Simulation summary

Mn5Si3-type Zr5Si3 (space group P63/mcm) by PBE => volume 19 Å³/atom; vs experiment: volume = 18.71 Å³/atom (diffraction)
La2Zn6Ge3 (space group P-62m), hole carriers by r2SCAN + SOC (remark: The undoped crystal's own electrons and holes change the coefficient by 10 μV/K or more up to 10²⁰ per cm³ at 300 K, up to 10²⁰ at 600 K and up to 10²¹ at 900 K, and the second set's often at heavier doping and lower temperature too. Those values, of which some even have their sign reversed, hang on the overlap, and on giving electrons and holes the same relaxation time. r2SCAN can close a real gap. HSE06 gives these bands no gap) => Seebeck coefficient at 900 K (doping 1e+18 per cm³) -25 μV/K, Seebeck coefficient at 900 K (doping 1e+19 per cm³) -24 μV/K, Seebeck coefficient at 900 K (doping 1e+20 per cm³) -15 μV/K, Seebeck coefficient at 900 K (doping 1e+21 per cm³) 64 μV/K
magnetite (iron(II,III) oxide) by PBE => formation energy -1.3 eV/atom; vs experiment: formation enthalpy = -1118 kJ/mol (cubic)
CoInPd4 (space group Pm) by MACE-MPA-0 (machine-learned potential) => bulk modulus 137 GPa
Ca5Cu2Ga (space group I4/mcm) by r2SCAN => states at the Fermi level 0.56 per eV per atom
ScIn(PO4)2 (space group I-4m2) by r2SCAN => isochoric specific heat at 298 K 0.559 J/(g K)
Cu2Au3Al2 (space group C2/m) by r2SCAN => field gradient Vzz (Cu) -2.65 ×10²¹ V/m², field gradient's asymmetry (Cu) 0.22, quadrupole coupling size (Cu) 14.1 MHz, highest NQR line (Cu) 7.11 MHz, field gradient Vzz (Al) -0.62 ×10²¹ V/m², field gradient's asymmetry (Al) 0.26
Hf5VSb2 (space group I4/mcm) by r2SCAN => interband ε2 (0.5 eV) 31, interband ε2 (0.75 eV) 27, interband ε2 (1 eV) 32, interband ε2 (1.25 eV) 30, interband ε2 (1.5 eV) 27, interband ε2 (2 eV) 21
Mn2HfSnO6 (space group R3), 119Sn Mössbauer spectrum by r2SCAN => isomer shift against CaSnO3 or SnO2 (Sn) 0.11 mm/s, quadrupole splitting (Sn) -0.11 mm/s, field gradient Vzz (Sn) 1.34 ×10²¹ V/m², field gradient's asymmetry (Sn) 0.00
Sr2Ru (space group Fm-3m) by PET-OMat-S (machine-learned potential) => volume 32 Å³/atom
Sb4O5Br2 (space group P21/c) by r2SCAN => field gradient Vzz (Br) 12.8 ×10²¹ V/m², field gradient's asymmetry (Br) 0.37, quadrupole coupling size (Br) 95.8 MHz, highest NQR line (Br) 49.0 MHz
ordered Ga0.75Al0.25N (space group R3m) by r2SCAN => density 5.446 g/cm³, mean distance to the nearest neighbour 1.923 Å, lattice constant a 3.158 Å, lattice constant c 30.95 Å, mean distance from the Ga site to its 4 nearest neighbours 1.943 Å
TaTe4 (space group P4/mcc) by r2SCAN+rVV10 => shear modulus 24.5 GPa, Young's modulus 61.6 GPa, Poisson ratio 0.26, density 7.80 g/cm³, hydrostatic bulk modulus 42.6 GPa, universal anisotropy index 1.1
Mn3Ni12Zn (space group P4/mmm) by r2SCAN + SOC => spin magnetisation 1.16 T
Hf2ZrN4 (space group Cmcm), at 600 K by r2SCAN => median speed (heat carriers along the best direction) 2.8 km/s, median lifetime (heat carriers along the best direction) 2.2 ps
zinc germanium phosphide (space group P-42c) by r2SCAN => density 4.17 g/cm³, energy above competing phases 14 meV/atom, cohesive energy 3.30 eV/atom; vs experiment: ZnGeP2 (chalcopyrite, I-42d): density = 4.152 g/cm³ (X-ray)
Y2O2(CO3) (space group Cmcm), at 300 K by r2SCAN => frequency below which heat is carried (50%) 73 cm-1, frequency below which heat is carried (90%) 196 cm-1
Ag3SbF12 (space group P-1) by HSE06 => electronic permittivity 3.61, refractive index 1.90, birefringence 0.366, reflectance below the gap 0.097, electronic polarisability 26.2 Å³ per formula unit
Ca4AuSb3 (space group Fdd2) by r2SCAN => net magnetic moment 0.0 μB/atom
BeInAlTeSe3 (space group P1), at 1.5 GPa by PBEsol (remark: doubtful) => static dielectric constant 11
PrCo2B2C (space group I4/mmm) by r2SCAN (remark: The state that began with all its spins parallel has moments of quite other sizes, and lies 47 meV per spin above this order in r2SCAN, which is far less than in the model. So its spins don't follow the model, and none of these values can be relied on) => Neel temperature without 4f moments 774 K, mean field temperature without 4f moments 918 K, Curie Weiss temperature without 4f moments 198 K, magnon bandwidth 732 meV, fastest magnon speed 160 km/s, slowest magnon speed 110 km/s
Ti2AlC MAX phase (space group P63/mmc), O replacing C, site fraction 1/8 by PBEsol => density of states within about 0.4 eV of the Fermi level 0.407 states/eV per atom
CsAl(CN2)2 (space group Pnma) by r2SCAN+rVV10 => calculated band gap 4.2 eV
AgAuF6 (space group P312) by r2SCAN => formation energy -1.2 eV/atom